Formula & Space group & System & Theory & V/N [Å³ per atom] & observed \\
\hline
stannite CCdTS & I-42m & uniaxial strain ∥ [100]: +1% & hybrid DFT (HSE06) & 21.6 & - \\
TaMn4Ru & F-43m & - & DFT (r2SCAN) & 12.1 & - \\
MoW2GeC4 & P3m1 & - & r2SCAN+rVV10 & 12.5 & - \\
ordered YPt2In0.5Ga1.5 & P-4m2 & - & DFT (r2SCAN) & 18.9 & - \\
ordered Ba0.5Sr0.5PtGe3 & Amm2 & - & hybrid DFT (HSE06) & 21.0 & - \\
Dy2CdGe2 & P4/mbm & - & DFT (PBEsol) & 21.4 & - \\
CaY2Au3 & P4/mmm & - & DFT (r2SCAN) & 23.3 & - \\
Sc3C2 & R-3m & - & hybrid DFT (HSE06) & 16.9 & - \\
Fe2Ti3VP6O24 & P1 & - & r2SCAN+U & 12.3 & - \\
Ga6Mn2Sc3 & Pnma & - & DFT (r2SCAN) & 16.8 & volume = 16.56 Å³/atom (diffraction) \\
Pt2YLa & Amm2 & (001) in-plane biaxial strain of -0.8% & DFT (PBEsol) & 22.7 & - \\
GaCu3Zr2 & R-3m & - & DFT (PBEsol) & 15.1 & - \\